Calculated properties

Calculations on Ru2GeSi in Fm-3m with DFT-PBEsol yield a lowest optical-branch frequency at the BZ center (negative for an imaginary mode) of 192.1 cm^-1, an e-ph coupling constant of 0.163 and an electron mean free path λ (300 K) of 35.27 nm.
With PET-OMat-S (machine-learned potential), we obtain for Sc2InYN4 in Cmmm a lowest optical-branch frequency at the BZ center (negative for an imaginary mode) of 112.7 cm^-1.
Calculations on TiMoC in I4₁md, No. 109 with DFT-PBEsol yield a lowest optical-branch frequency at the BZ center (negative for an imaginary mode) of 182.3 cm^-1, a ρ_ab (phonon-limited, 300 K) of 65.27 μΩ-cm, a phonon-induced electrical resistivity in the c direction at 300 K of 100.9 μΩ-cm, an e-ph coupling constant of 0.548 and an electron mean free path λ (300 K) of 2.162 nm.
Calculations on MgAgAs-type LuPtSb with DFT-PBEsol yield a lowest optical-branch frequency at the BZ center (negative for an imaginary mode) of 140.0 cm^-1.
With DFT-PBE, we obtain for alpha-molybdenum diboride in P6/mmm, No. 191 (under 5 GPa) a lowest optical-branch frequency at the BZ center (negative for an imaginary mode) of 296.3 cm^-1.
With DFT-PBEsol, we obtain for LuYO₃ in P3m1, No. 156 (lattice fixed to that of LaYO₃) a lowest optical-branch frequency at the BZ center (negative for an imaginary mode) of 87.66 cm^-1.
Calculations on HfZrCN in P3m1, No. 156 with DFT-r2SCAN yield a lowest optical-branch frequency at the BZ center (negative for an imaginary mode) of 159.2 cm^-1, a ρ_ab (phonon-limited, 300 K) of 38.40 μΩ-cm, a phonon-induced electrical resistivity in the c direction at 300 K of 19.97 μΩ-cm, an e-ph coupling constant of 0.553 and an electron mean free path λ (300 K) of 5.484 nm.
Calculations on TiWCo₆ in P6̄m2, No. 187 with DFT-r2SCAN yield a lowest optical-branch frequency at the BZ center (negative for an imaginary mode) of 131.0 cm^-1.
With DFT-r2SCAN, we obtain for LiH₂OCl in Cmcm, No. 63 (+1.5% biaxial strain parallel to (100)) a lowest optical-branch frequency at the BZ center (negative for an imaginary mode) of 90.05 cm^-1.
With DFT-PBEsol, we obtain for alpha-elemental boron (-2.4% biaxial strain parallel to (101̄0)) a lowest optical-branch frequency at the BZ center (negative for an imaginary mode) of 486.4 cm^-1, a lattice thermal conductivity at 300 K, averaged over x, y and z of 126.0 W/m·K, a κ_L (⊥ c, 300 K) of 99.54 W/m·K, a c-axis phonon thermal conductivity κ_ph at T = 300 K of 179.0 W/m·K and a directionally averaged lattice thermal conductivity at 300 K without isotope scattering of 148.4 W/m·K. In experiments on unstrained B (rhombic), the thermal conductivity is 27.4 W/(m K) (298 K). In experiments on unstrained B (β, R-3m), the thermal conductivity is 0.27 W/(cm K) (single crystal, 290 K, averaged over crystal directions).
With PBE+D3, we obtain for Cu₂O (dicopper oxide) in Pn3̄m, No. 224 a lowest optical-branch frequency at the BZ center (negative for an imaginary mode) of 57.58 cm^-1.
With MACE-MPA-0 (machine-learned potential), we obtain for TiNbCN in Pmm2, No. 25 a lowest optical-branch frequency at the BZ center (negative for an imaginary mode) of 129.9 cm^-1.
With PET-OMAD-S (machine-learned potential), we obtain for GeO₂ (germanium oxide) in P4₂/mnm, No. 136 (lattice fixed to that of OsO₂) a lowest optical-branch frequency at the BZ center (negative for an imaginary mode) of 134.9 cm^-1.
With DFT-PBEsol, we obtain for stishovite (silicon dioxide) (-1% [110] uniaxial strain) a lowest optical-branch frequency at the BZ center (negative for an imaginary mode) of 214.8 cm^-1, a lattice thermal conductivity at 300 K, averaged over x, y and z of 86.24 W/m·K, a κ_L (⊥ c, 300 K) of 69.49 W/m·K, a c-axis phonon thermal conductivity κ_ph at T = 300 K of 119.8 W/m·K and a directionally averaged lattice thermal conductivity at 300 K without isotope scattering of 88.20 W/m·K. When unstrained SiO2 (P42/mnm) is measured, the thermal conductivity is 80 W/(m K) (single crystal, 295 K, time-domain thermoreflectance).
With DFT-PBEsol, we obtain for B2 CuZn (+1% biaxial strain parallel to (111)) a lowest optical-branch frequency at the BZ center (negative for an imaginary mode) of 198.5 cm^-1.
Calculations on W₂CSi in Pmm2, No. 25 with DFT-PBEsol yield a lowest optical-branch frequency at the BZ center (negative for an imaginary mode) of 109.5 cm^-1.
Calculations on ZnO (zinc(II) oxide) with DFT-PBEsol yield a lowest optical-branch frequency at the BZ center (negative for an imaginary mode) of 87.53 cm^-1.
With MACE-MPA-0 (machine-learned potential), we obtain for Ga2InAs2Sb in I-4m2 a lowest optical-branch frequency at the BZ center (negative for an imaginary mode) of 57.86 cm^-1.
Calculations on AlB2-type TaB2 in P6/mmm with DFT-r2SCAN yield a lowest optical-branch frequency at the BZ center (negative for an imaginary mode) of 409.3 cm^-1, a ρ_ab (phonon-limited, 300 K) of 11.69 μΩ-cm, a phonon-induced electrical resistivity in the c direction at 300 K of 11.72 μΩ-cm, an e-ph coupling constant of 1.115 and an electron mean free path λ (300 K) of 5.580 nm. Measurements on it find a resistivity of 14 μΩ cm (298 K, probably sintered sample) and a resistivity of 14 μΩ cm (295 K, handbook value).
With DFT-PBEsol, we obtain for MgZn2O3 in I-4m2 (-1% biaxial strain in the (100) plane) a lowest optical-branch frequency at the BZ center (negative for an imaginary mode) of 116.6 cm^-1, a lattice thermal conductivity at 300 K, averaged over x, y and z of 31.19 W/m·K, a κ_L (⊥ c, 300 K) of 34.60 W/m·K and a directionally averaged lattice thermal conductivity at 300 K without isotope scattering of 33.60 W/m·K.
Calculations on GaN (gallium(III) nitride) with DFT-PBEsol yield a lowest optical-branch frequency at the BZ center (negative for an imaginary mode) of 136.1 cm^-1, a lattice thermal conductivity at 300 K, averaged over x, y and z of 227.8 W/m·K, a κ_L (⊥ c, 300 K) of 230.6 W/m·K, a c-axis phonon thermal conductivity κ_ph at T = 300 K of 222.3 W/m·K and a directionally averaged lattice thermal conductivity at 300 K without isotope scattering of 307.5 W/m·K. Experiment gives it a thermal conductivity of 2.2 W/(cm K) (n-type), a thermal conductivity of 2 W/(cm K) (single crystal, 1e+18 carriers per cm³, in the basal plane, 298 K, n-type, laser flash) and a thermal conductivity of 200 W/(m K) (along c).
Calculations on SiTiN₂ in P4/nmm, No. 129 with DFT-PBEsol yield a lowest optical-branch frequency at the BZ center (negative for an imaginary mode) of -261.0 cm^-1.
Calculations on TaRhAl₂ in P4/mmm, No. 123 (lattice fixed to that of TaRhCo₂) with DFT-r2SCAN yield a lowest optical-branch frequency at the BZ center (negative for an imaginary mode) of 197.2 cm^-1.
Calculations on TiTaAl₂ in I4/mmm, No. 139 with PET-OMat-S (machine-learned potential) yield a lowest optical-branch frequency at the BZ center (negative for an imaginary mode) of 112.4 cm^-1.
Calculations on hcp Zn in P63/mmc with DFT-PBEsol yield a lowest optical-branch frequency at the BZ center (negative for an imaginary mode) of 82.94 cm^-1.
Calculations on CaPb2Bi2 in P-3m1 with DFT (LDA) yield a lowest optical-branch frequency at the BZ center (negative for an imaginary mode) of 27.70 cm^-1.
With DFT-r2SCAN, we obtain for Hf₂TiSi₃ in P3̄m1, No. 164 a lowest optical-branch frequency at the BZ center (negative for an imaginary mode) of 105.0 cm^-1.
With vdW-DF2, we obtain for LiGa in Fd-3m a lowest optical-branch frequency at the BZ center (negative for an imaginary mode) of 147.6 cm^-1.
With MACE-MPA-0 (machine-learned potential), we obtain for gamma-titanium monoaluminide (under 5 GPa) a lowest optical-branch frequency at the BZ center (negative for an imaginary mode) of 244.8 cm^-1.
With DFT-PBEsol, we obtain for β-elemental tin in I4₁/amd, No. 141 (ε_biax = +2.4% in the (001) plane, all other strains zero) a lowest optical-branch frequency at the BZ center (negative for an imaginary mode) of 39.31 cm^-1, a ρ_ab (phonon-limited, 300 K) of 10.67 μΩ-cm, a phonon-induced electrical resistivity in the c direction at 300 K of 16.24 μΩ-cm, an e-ph coupling constant of 0.894 and an electron mean free path λ (300 K) of 7.429 nm. In the lab, unstrained Sn (I41/amd) shows an electron–phonon coupling constant of 0.72 (tunnelling). In the lab, unstrained Sn (tetragonal, I41/amd) shows a resistivity of 13.3 μΩ cm (along c, 298 K). In the lab, unstrained Sn (β, I41/amd) shows a resistivity of 9.9 μΩ cm (single crystal, in the basal plane, 298 K).
With GFN1-xTB (tight binding), we obtain for B₄N₃As in P6̄m2, No. 187 (remark: doubtful: it relaxed to a cell whose proportions differ from the given one's by over 8%) a lowest optical-branch frequency at the BZ center (negative for an imaginary mode) of -715.4 cm^-1.
Calculations on CaBr₂ (calcium dibromide) in Fm3̄m, No. 225 with DFT-PBEsol yield a lowest optical-branch frequency at the BZ center (negative for an imaginary mode) of 120.5 cm^-1.